HSE06 hybrid DFT run on SrAg2GaF8 in P2/m finished: computed band gap = 0.81 eV
HISS+SOC run on LaYO3 (lanthanum yttriate) in P63/mmc, hexagonal finished: computed band gap = 5.59 eV
HSE06 hybrid DFT run on Bi4O7 in P-1, triclinic, (001) plane strained biaxially by +2%, remaining dimensions unchanged finished: computed band gap = 2.20 eV; vs lab value: unstrained Bi4O7 (P-1): band gap = 1.89 eV (optical gap quoted from earlier work)
HSE06 hybrid DFT run on Na3Ba2EuBiSb2 in Amm2, orthorhombic finished: computed band gap = 1.18 eV